Computed values

formula & space group & case & functional & remark & result & experiment \\
\hline
CsIrF6 & P-1 & - & r2SCAN shifted to the HSE06 gap & - & zero-frequency electronic refractive index 1.64; ε_∞ 2.69; real refractive index (589 nm) 1.49; Δn (long-wavelength limit) 0.022; optical anisotropy Δn (589 nm) 0.454; direct absorption edge (α = 1 μm⁻¹) 2.00 eV & - \\
CsCu2Cl2I & P21/m & (100) surface, 21.2 Å film & r2SCAN & - & E_surf 0.1 J/m² & - \\
Sc2FeAl3 & R-3m & - & r2SCAN & - & electric field gradient (EFG) V_zz at aluminum nuclei -1.78 ×10²¹ V/m²; EFG asymmetry parameter η at the Al site 0.09; Al quadrupolar coupling constant C_Q (absolute value) 6.31 MHz; maximum aluminum nuclear quadrupole resonance (NQR) frequency 1.89 MHz & - \\
P21/c MoO2(010) on Pnma BaCO3(001) & - & - & r2SCAN+rVV10 with HSE06 band edges & this method failed a lab check: a barrier's change between two metals on one substrate & electron barrier height 5.20 eV; hole barrier height 1.07 eV & - \\
LaNi4Si(110) & Cmmm & - & RPBE & - & RPBE molecular adsorption energy of N2 -1.03 eV & - \\
BiCoO(PO4) & P21/c & T/K = 300 & r2SCAN+U & - & intragrain lattice thermal conductivity along a for a grain size of 100 nm 1.7 W/m·K; phonon thermal conductivity in the b direction inside one 100 nm grain 1.6 W/m·K; phonon thermal conductivity in the c direction inside one 100 nm grain 1.8 W/m·K & - \\
film of PtSn2 on SiGe(001) & - & - & r2SCAN & - & specific interfacial energy 0.60 J/m² & - \\
Y3Mg3RhPt2 & P-62m & - & r2SCAN & metallic, and in good metals electrons carry most of the heat & Pugh's ductility index (B/G) 3.07; v_l 4.19 km s⁻¹; v_t 1.99 km s⁻¹; average acoustic velocity 2.24 km s⁻¹; T_Debye 242 K; amorphous limit of the lattice thermal conductivity 0.60 W/m·K & - \\
ordered Ba0.5Sr2.5Au2 & C2/m & - & r2SCAN & - & bare plasma frequency ω_pl 2.55 eV; Fermi velocity v_F (rms) 3.45 ×10⁵ m/s; ρλ 27.8 ×10⁻¹⁶ Ω m²; plasma frequency along the direction where it is lowest 2.14 eV; ħω_p (max) 2.95 eV; electrical resistivity times electron mean free path (ρ·λ) for transport along the best axis 22.0 ×10⁻¹⁶ Ω m² & - \\
Hf2Cu2Ga3 & Cmcm & - & r2SCAN & - & d_NN(Cu–Ga) 2.37 Å; d_NN(Hf–Ga) 2.83 Å & - \\
Ca3Sc2Si3O12 & Ia-3d & - & r2SCAN & - & mean net atomic charge of Ca from Bader analysis 1.62 e; mean net atomic charge of Sc from Bader analysis 2.15 e; mean net atomic charge of Si from Bader analysis 3.30 e; mean net atomic charge of O from Bader analysis -1.59 e & - \\
LiH & P63/mmc & - & r2SCAN, of the electrons alone, at long wavelengths & - & birefringence magnitude 0.131; refractive index 1.804 & LiH (Fm-3m): refractive index 1.9847 (at 589.2 nm, 298 K, prism refraction) \\
Cu5Mn2(PO4)4(OH)2 & P-1 & - & r2SCAN+U & - & θ_CW -28 K & - \\
YScAuIn & F-43m & - & r2SCAN & - & R at λ = 450 nm 44 %; R at λ = 550 nm 42 %; R at λ = 633 nm 43 %; R at λ = 650 nm 44 % & - \\
BaIr2AsP & I4mm & - & r2SCAN & - & Ba 5p orbital occupancy per atom 6.0; centre of gravity of the occupied Ba 5p states with respect to the Fermi energy -14.27 eV; Ir 5d orbital occupancy per atom 7.9; centre of gravity of the occupied Ir 5d states with respect to the Fermi energy -3.85 eV; As 4s orbital occupancy per atom 1.7; centre of gravity of the occupied As 4s states with respect to the Fermi energy -12.18 eV & - \\
YSc3Ga4 & P4/mmm & - & r2SCAN & - & ε_2^inter(0.5 eV) 10; ε_2^inter(0.75 eV) 15; ε_2^inter(1 eV) 27; ε_2^inter(1.25 eV) 44; ε_2^inter(1.5 eV) 36; ε_2^inter(2 eV) 26 & - \\